* C6H16Cl4MnN2 (P21/m): r2SCAN+rVV10 hole effective mass at 14° from the normal to the bc plane 34 m_0
* alpha-TiCr$_{2}$, -3% isotropic strain within the (001) plane: HSE06 atomic volume 13 Å3/atom [experiment: unstrained TiCr2 (P63/mmc): volume 14.05 Å³/atom (diffraction)]